DFT results

We ran revPBE+D3 on CoGe$_3$La (#107) and found that its a-axis length is 4.290 angstrom and its c-axis lattice parameter is 9.778 angstrom. Measurements on CoGe3La (I4mm) find a = 4.35, c = 9.868 Å (diffraction).

We ran r²SCAN+D3 on CuAl2-type dimanganese boride and found that its a-axis length is 5.078 angstrom and its c-axis lattice parameter is 4.208 angstrom. When it is measured, a = 5.15, c = 4.21 Å (CuAl2 type (C16)).

We ran DFT (PBEsol) on CdCl2-type nickel(II) iodide (#166) and found that its a-axis length is 3.877 angstrom and its c-axis lattice parameter is 18.827 angstrom. Measurements on it find a = 3.895, c = 19.63 Å (CdCl2 type, X-ray diffraction).

When CdPb$_3$SnTe$_5$ (#160) is calculated with DFT (PBEsol), the a-axis length is 4.473 angstrom, the c-axis lattice parameter is 54.63 angstrom, the crystal density is 7.843 g/cc and the mean nearest-neighbour (NN) spacing is 3.134 angstrom.